Calculated properties

Calculations on Li2BiSbS4 [Pmn21] with r2SCAN+D4 yield a density of 4.35 g/cm³ and an energy above competing phases of 11 meV/atom. With DFT (r2SCAN), we obtain for KGeON [Pca21] a density of 3.88 g/cm³, an energy above competing phases of -66 meV/atom and a cohesive energy of 4.26 eV/atom. With r2SCAN+rVV10, we obtain for monoclinic Cu2HgBeO5 [P2, No. 3] a density of 7.58 g/cm³, an energy above competing phases of 101 meV/atom and a cohesive energy of 4.07 eV/atom. Calculations on amorphous hafnium zirconium strontium oxide (Hf0.6Zr0.33Sr0.07O1.93) with r2SCAN+rVV10 (remark: a learned potential made the glass) yield a density of 7.79 g/cm³. With DFT (r2SCAN), we obtain for Ca8Mg3Zn3 [Amm2] a density of 2.315 g/cm³, a mean distance to the nearest neighbour of 3.171 Å, a lattice constant a of 5.252 Å, a lattice constant b of 5.251 Å, a lattice constant c of 30.67 Å and a mean distance from Mg to its 12 nearest neighbours of 3.361 Å. Calculations on orthorhombic Sr2ZnO2(SeO4) [Pca21, No. 29] with r2SCAN+rVV10 yield a density of 4.62 g/cm³, an energy above competing phases of 36 meV/atom and a cohesive energy of 4.61 eV/atom. Calculations on Ti2GeN [P63/mmc] with DFT (r2SCAN) yield a density of 5.94 g/cm³, an energy above competing phases of 24 meV/atom, a cohesive energy of 5.81 eV/atom and a states at Fermi level of 0.50 per eV per atom. Calculations on tetragonal ZnCN2 [I-42d, No. 122] with DFT (r2SCAN) yield a density of 3.35 g/cm³, an energy above competing phases of -131 meV/atom and a cohesive energy of 4.81 eV/atom. Calculations on tetragonal LaScSi [I4/mmm, No. 139] with DFT-PBEsol yield a density of 4.821 g/cm³, a mean distance to the nearest neighbour of 2.959 Å, a lattice constant a of 4.282 Å, a lattice constant c of 15.93 Å and a mean distance from the La site to its 13 nearest neighbours of 3.489 Å. When it is measured, c = 16.051 Å (300 K, neutron powder diffraction). With DFT (r2SCAN), we obtain for cubic Ag7GeS6 [P213, No. 198] a density of 5.92 g/cm³, an energy above competing phases of 27 meV/atom, a cohesive energy of 3.17 eV/atom and a states at Fermi level of 0.70 per eV per atom. Calculations on monoclinic Ba2SiSe2S3 [Cm, No. 8] with DFT-PBEsol yield a density of 4.219 g/cm³, a mean distance to the nearest neighbour of 2.425 Å, a lattice constant a of 8.570 Å, a lattice constant b of 10.16 Å, a lattice constant c of 6.263 Å and a β of the conventional cell of 126.5 °. Calculations on monoclinic Sc2CoSi2 [C2/m, No. 12] with DFT (r2SCAN) yield a density of 4.25 g/cm³, an energy above competing phases of 3 meV/atom, a cohesive energy of 5.23 eV/atom and a states at Fermi level of 0.55 per eV per atom. Calculations on tetragonal BaAgPTe4 [I-4, No. 82] with hybrid DFT (HSE06) yield a density of 4.631 g/cm³, a mean distance to the nearest neighbour of 2.650 Å, a lattice constant a of 8.085 Å, a lattice constant c of 8.630 Å and a mean distance from the Te site to its first shell of neighbours of 2.460 Å. Calculations on Sn3SSeTe [P3m1] with DFT-PBEsol yield a density of 6.130 g/cm³, a mean distance to the nearest neighbour of 2.958 Å, a lattice constant a of 4.245 Å, a lattice constant c of 10.32 Å and a mean distance from the Sn site to its first shell of neighbours of 3.000 Å. Calculations on α-CeAl3 [P63/mmc] with DFT (r2SCAN) yield a density of 4.33 g/cm³. In experiments on it, the density is 4.297 g/cm³ (X-ray density). With r2SCAN+rVV10, we obtain for a-Si23.3Al13.8B2.4O40N20.6 (remark: a learned potential made the glass) a density of 2.795 g/cm³, a Young's modulus of 140.090 GPa, a mean coordination of the cations of 4.042, a mean bond length of 1.721 Å and a formation energy of -2.293 eV/atom. With r2SCAN+rVV10, we obtain for amorphous gallium hafnium oxide (Ga0.5Hf0.5O1.75) (remark: a learned potential made the glass) a density of 7.46 g/cm³. With r2SCAN+rVV10, we obtain for NdCuTe2 [P21/c] a density of 7.13 g/cm³ and an energy above competing phases of 35 meV/atom. Calculations on WO2 [Pbcn] with r2SCAN+U yield a density of 10.26 g/cm³. Measurements on WO2 (monoclinic, P21/c) find a density of 10.8 g/cm³ (298 K). With r2SCAN+U, we obtain for orthorhombic YTi2O5 [Pmn21, No. 31] a density of 4.30 g/cm³ and an energy above competing phases of 71 meV/atom. Calculations on La5As2P2Sb [C2/m] with DFT-PBEsol yield a density of 5.947 g/cm³, a mean distance to the nearest neighbour of 3.016 Å, a lattice constant a of 14.34 Å, a lattice constant b of 4.322 Å, a lattice constant c of 10.66 Å and a β of the conventional cell of 119.6 °. Calculations on amorphous Al51Y29Si20 oxide with a learned potential yield a density of 3.518 g/cm³, a number density of 77.858 atoms/nm³ and a mean coordination of the cations of 4.905. Calculations on tetragonal Sc4Pd4SnPb [P4/mbm, No. 127] with DFT (r2SCAN) yield a density of 8.018 g/cm³, a mean distance to the nearest neighbour of 2.796 Å, a lattice constant a of 7.623 Å and a lattice constant c of 6.639 Å. With DFT (r2SCAN), we obtain for tetragonal Zr4CN [I41md, No. 109] a density of 6.49 g/cm³, an energy above competing phases of 32 meV/atom, a cohesive energy of 6.89 eV/atom and a states at Fermi level of 0.62 per eV per atom. Calculations on SrNd2O4 [Pnma] with DFT (r2SCAN) yield a density of 6.56 g/cm³ and an energy above competing phases of 25 meV/atom. Calculations on monoclinic Y2Zn2Se5 [C2/m, No. 12] with r2SCAN+rVV10 yield a density of 4.97 g/cm³, an energy above competing phases of 60 meV/atom and a cohesive energy of 4.37 eV/atom. Calculations on rhombohedral RbHf3N4 [R-3m, No. 166] with DFT (r2SCAN) yield a density of 10.26 g/cm³, a cohesive energy of 6.49 eV/atom and a states at Fermi level of 0.153 per eV per atom. With DFT (r2SCAN), we obtain for Hf2Te [C2/m] a density of 11.15 g/cm³, an energy above competing phases of 18 meV/atom, a cohesive energy of 5.56 eV/atom and a states at Fermi level of 0.59 per eV per atom. Calculations on tetragonal Ta5Ga3 [I4/mcm, No. 140] with DFT (r2SCAN) yield a density of 13.95 g/cm³, an energy above competing phases of 13 meV/atom, a cohesive energy of 6.32 eV/atom and a states at Fermi level of 0.54 per eV per atom. With DFT (r2SCAN), we obtain for In30SnMoO32 [P4mm] a density of 5.93 g/cm³, an energy above competing phases of 40 meV/atom, a cohesive energy of 4.19 eV/atom and a states at Fermi level of 0.03 per eV per atom. Calculations on Cu4La3SbO4S2Se2 [I4mm] with hybrid DFT (HSE06) yield a density of 6.537 g/cm³, a mean distance to the nearest neighbour of 2.346 Å, a lattice constant a of 5.590 Å, a lattice constant c of 17.53 Å, a mean distance from Sb to its 4 nearest neighbours of 2.133 Å and a mean distance from La to its 4 nearest neighbours of 2.406 Å. With HSE06+D3, we obtain for orthorhombic AgC2N3 [Cmcm, No. 63] a density of 3.120 g/cm³, a mean distance to the nearest neighbour of 1.329 Å, a lattice constant a of 3.608 Å, a lattice constant b of 6.342 Å, a lattice constant c of 16.18 Å and a mean distance from the Ag site to its 2 nearest neighbours of 2.037 Å.